Computed values

| Compound | Symmetry | System | Method | Remark | Result | experimental value |
|---|---|---|---|---|---|---|
| monoclinic As1 Nb1 Se5 | P2₁/m | - | r²SCAN+rVV10 | - | smallest selenium–selenium separation d_min 2.35 Å; minimum arsenic–selenium bond distance d_min 2.49 Å; minimum niobium–selenium bond distance d_min 2.64 Å | - |
| orthorhombic C1 F3 I1 | Cmc2₁ | +1.5% equibiaxial strain in (010) | HSE06+BSE | - | binding energy Eb of the lowest-energy direct exciton 2.543 eV; first bright exciton energy EX 3.788 eV | - |
| CaYAgTe3 | P21/m | - | HSE06 | - | theoretical smallest direct gap 1.27 eV; theoretical band gap including spin-orbit coupling 0.98 eV; theoretical min. direct gap (incl. SOC) 1.12 eV | - |
| orthorhombic Au1 Rb1 Se1 | Cmcm | missing Se atom | r²SCAN+rVV10 with HSE06 band edges | - | (0/-2) thermodynamic transition level above the valence band edge 2.52 eV; (0/-2) thermodynamic transition level below the conduction band edge 0.14 eV | - |
| orthorhombic C2 Mn6 O1 | Cmmm | - | HSE06 | doubtful: it includes the strain energy of another functional's geometry | ΔHf 0.0 eV per atom | - |
| monoclinic I6 Pb5 S2 | C2/m | - | r²SCAN+D4 | - | lattice constant a 14.572 Å; lattice parameter b 4.466 Å; lattice constant c 14.758 Å; β angle 98.23 degrees | a = 14.338, b = 4.437, c = 14.552 Å (single crystal, single-crystal X-ray diffraction, on the paper's own axes) |
| Tl3Sc2VSe6 | C2/m | - | r²SCAN+rVV10 | - | ΔHf -1.2 eV per atom | - |
| Ca4SbTe3 | Pm-3m | - | r²SCAN+rVV10 | - | principal component of the electric field gradient at the antimony site 0.00 ×10²¹ V/m²; principal component of the electric field gradient at the tellurium site -2.66 ×10²¹ V/m²; η of the EFG at Te 0.00 | - |
| tetragonal Ag1 Cu2 S4 Ta1 | P-42m | (100) face, terminated by a half-occupied layer of Cu over 2 S | r2SCAN | - | Δz of surface Cu (positive away from the slab center) -0.28 Å | - |
| orthorhombic Ag3 O4 V1 | Pmn2₁ | - | DD-r²SCANH with spin-orbit coupling | - | theoretical electronic band gap 2.5 eV | - |
| tetragonal Na2 Nb1 O4 Rb1 | I-42m | - | r2SCAN | - | E_above_hull 20 meV/atom; atomization energy per atom 4.98 eV per atom; crystal density 3.57 g/cm³ | - |
| LaAsO4 | I41/a | interstitial As, in the growth that favours it most | r²SCAN with HSE06 band edges | - | defect formation energy at mid-gap 4.43 eV | - |
| AlCr4Se8 | F-43m | - | r²SCAN+SOC | - | Al orbital moment for magnetization along the a axis 0.003 μB; Cr orbital moment for magnetization along the a axis -0.017 μB | - |
| monoclinic Bi6 Ca1 Sc5 | C2/m | - | r²SCAN+rVV10 | - | Fermi-level DOS including spin-orbit effects 0.19 per eV per atom | - |
| hexagonal Fe6 Ge6 Ti1 | P6/mmm | - | r2SCAN | - | average phonon frequency 197 1/cm; ΘD from the first moment of the phonon DOS 378 K; largest phonon band gap 0 1/cm; zero-point energy correction 36.6 meV/atom; specific heat at constant volume at 298 K 0.365 J/(g K) | - |
| hexagonal Ca1 O1 S1 Zn1 | P6₃mc | - | vdW-DF2 | - | cell volume per atom 19 Å³/atom | - |